At the HSE06 level, C4H6MnO5 (Pna2_1) shows a calculated smallest direct band-gap energy E_g,dir of 4.93 eV.
At the r2SCAN shifted to the HSE06 gap level, AsO3Sc (R3m) shows a direct absorption onset at α = 1 μm⁻¹ of 5.79 eV, a calculated blueshift of the absorption onset from the bandgap of 0.13 eV, a direct absorption onset at α = 10 μm⁻¹ of 5.80 eV, an α_dir(589 nm) of 0.00 per μm and a theoretical maximum power conversion efficiency of a 0.5 μm thick solar cell from direct absorption of 0.0 %.
According to HSE06, chlorine substituting for oxygen in Ga4O9Sr3 (P-1) (site 2i at 0.3 0.64 0.91) has a (-/+) thermodynamic transition level above the valence band edge of 3.73 eV and a (-/+) thermodynamic transition level below the conduction band edge of 0.96 eV.
At the r²SCAN level, BaCuP (P6_3/mmc) shows a Ba 5p PDOS per atom integrated over occupied states of 6.0, an E_F-referenced center of mass of the occupied Ba 5p partial DOS of -13.89 eV, a Cu 3d PDOS per atom integrated over occupied states of 9.8, an E_F-referenced center of mass of the occupied Cu 3d partial DOS of -3.22 eV, a P 3p PDOS per atom integrated over occupied states of 4.7 and an E_F-referenced center of mass of the occupied P 3p partial DOS of -2.89 eV.
According to r²SCAN, Co3NiSi8 (Pm-3m) has a lightness in the CIE L*a*b* color space of 61, a CIELAB red-green coordinate a* of -2, a CIE b* of -12 and a CIELAB chroma C* of 12.
At the r²SCAN level, AgCsO (I4/mmm) shows an E_f of -0.87 eV/atom.
According to r2SCAN+U, AsMn2O6 (P321) has an average Bader volume of Mn of 7.3 Å³, an average Bader volume of As of 5.7 Å³ and an average Bader volume of O of 11.1 Å³.
At the PBEsol level, Ni4Pd5 (Immm) (-2% uniaxial strain along [100]) shows a magnetic moment of 0.50 Bohr magnetons per atom.
According to HSE06, Na on Sn's site next to Na on Sn's site in α-SnO (P4/nmm) has a μ_spin(q = -2) of 0 μB.
At the TPSSh level, velikite (Cu2HgS4Sn) (-2.4% uniaxial strain along [100], other dimensions held) shows a calculated electronic band gap of 0.46 eV. As measured, unstrained Cu2HgS4Sn (I-42m) has a band gap of 0.9 eV (powder, diffuse reflectance).
According to r²SCAN, Ba2F8Rh (C2/m) has a volumetric mass density of 4.46 g/cc.
According to r²SCAN, AsBaPd2Sn (P4/nmm) has an ε″ (interband, 3 eV) of 6.2 and an ε″ (interband, 5 eV) of 7.0.
At the PBEsol level, the (10-10) surface of BaRh2Sn (P63/mmc) (7.9 Å film) (remark: doubtful) shows a N(E) within ~0.2 eV of E_F of 0.838 states/eV per atom.
According to r2SCAN+U, ZnV2O4 (P1) has a Zn 3d PDOS per atom integrated over occupied states of 9.9, a mean energy of the filled zinc 3d states measured from the valence band edge of -6.09 eV, a V 3d PDOS per atom integrated over occupied states of 3.1, a mean energy of the filled vanadium 3d states measured from the valence band edge of -2.60 eV, an O 2p PDOS per atom integrated over occupied states of 5.1 and a mean energy of the filled oxygen 2p states measured from the valence band edge of -4.73 eV.
At the r²SCAN level, O6PmSe2Tl (C2/c) (remark: 4f levels left out) shows an E_hull of 7 meV/atom, a volumetric mass density of 5.93 g/cc and a ΔE_f with SOC of -1.660 eV/atom.
At the r²SCAN level, BiCa2NbO6 (Cmc2_1) shows a density-of-states mass of conduction electrons of 2.7 m_e, a 300 K effective density of conduction-band states N_C of 1.1e+20 cm⁻³, a gap to the next-higher conduction band of 0.54 eV, a m_h of 4.5 m_e, an effective hole mass for density of states calculations of 6.4 m_e and a valence band effective density of states N_v at 300 K of 4e+20 cm⁻³.
At the r²SCAN level, GeSc3Te2 (C2/c) shows a PDOS(E_F) of scandium 3d orbitals per eV per atom of Sc of 0.69, a PDOS(E_F) of germanium 4s orbitals per eV per atom of Ge of 0.002, a PDOS(E_F) of germanium 4p orbitals per eV per atom of Ge of 0.071, a PDOS(E_F) of tellurium 5s orbitals per eV per atom of Te of 0.003 and a PDOS(E_F) of tellurium 5p orbitals per eV per atom of Te of 0.050.
According to r²SCAN, AuBaGaMg2 (I4mm) has a magnitude of the Mg quadrupole coupling constant of 4.48 MHz, a highest Mg NQR frequency of 1.30 MHz, a principal EFG component V_zz at the Ga site of 2.49 ×10²¹ V/m², a (V_xx − V_yy)/V_zz at the Ga site of 0.00, a magnitude of the Ga quadrupole coupling constant of 10.3 MHz and a highest Ga NQR frequency of 5.15 MHz.
At the HSE06 level, AlAs2Ga3Sb2 (Pmm2) (+1.6% biaxial strain in the (100) plane) shows a lowest optical phonon frequency at Γ (imaginary shown as negative) of 55.66 cm⁻¹.
At the PET-OMat-S (machine-learned potential) level, ReSe4W (Pmmn) (remark: doubtful: it includes the strain energy of another functional's geometry) shows an E_f of -0.34 eV/atom.
At the r2SCAN and r2SCAN+rVV10 level, Cs2Sn2O3 (Pnma) shows a static relative permittivity of 7.6.
At the r²SCAN level, GaMnNi2(1 1 2) (I4/mmm) (GaMnNi2 termination above GaMnNi2) shows a mean in-plane tensile surface stress of 2.8 N/m.
At the r2SCAN+rVV10 level, Mg3SeTe2(0 1 0) (Cc) (Mg termination above Te, from the bulk band edges) shows a surface EA of 3.26 eV.
At the r2SCAN+rVV10 level, AsEu3Se2 (Immm) shows an E_F-referenced center of mass of the occupied As 4p partial DOS of -1.40 eV, a Se 4p PDOS per atom integrated over occupied states of 4.6 and an E_F-referenced center of mass of the occupied Se 4p partial DOS of -3.04 eV.
At the r2SCAN+rVV10 level, P4Sr5 (Cmce) (at 600 K) shows a phononic part of the thermal conductivity of 1.2 W/(m K), a κ_L (isotopically pure) of 1.2 W/(m K), a κ_lat (grain size 100 nm) of 0.95 W/(m K), a lattice thermal diffusivity α_L of 0.79 mm²/s, an isochoric volumetric heat capacity of 1.48 MJ/(m³ K) and a heat-capacity-weighted anharmonic phonon linewidth as a percentage of frequency of 5.3.
According to r²SCAN, Be2Na2O9Si3 (Pnma) has an E(VB) − E(VB−1) of 0.00 eV.
At the r²SCAN level, GaPtTh (P-62m) shows a N(E_F) of 0.35 per eV per atom.
At the r2SCAN+rVV10 level, monolayer HfSe2 on Td-WTe2 shows a W_ad (unrelaxed) of 0.252 J/m², an interfacial spacing of 3.43 Å, a contact work function of 4.52 eV and a vacuum level with the sheet relative to that without it of 0.474 eV.
At the PET-OMat-S (machine-learned potential) level, CoNi4Rh4 (I4/mmm) (remark: without LO-TO splitting) shows a highest-frequency Γ mode without LO–TO splitting of 249 cm⁻¹.
According to r²SCAN, LaAg2In (Fm-3m) has a N(E_F) of 0.36 per eV per atom.
At the r2SCAN+rVV10 level, glassy Zn0.75W0.14In0.11O1.335 (remark: a learned potential made the glass) shows a gravimetric density of 6.177 g/cc, a tensile modulus of 83.8 GPa, a mean number of nearest neighbours around a cation of 4.55, an average bond length of 1.993 Å and a ΔE_f of -1.75 eV/atom.
According to r²SCAN, O7Sm3Ta (C222_1) (at 600 K) has a phononic part of the thermal conductivity of 1.8 W/(m K), a κ_L (isotopically pure) of 1.8 W/(m K), a κ_lat (grain size 100 nm) of 1.6 W/(m K), a lattice thermal diffusivity α_L of 0.67 mm²/s, an isochoric volumetric heat capacity of 2.75 MJ/(m³ K) and a heat-capacity-weighted anharmonic phonon linewidth as a percentage of frequency of 7.5.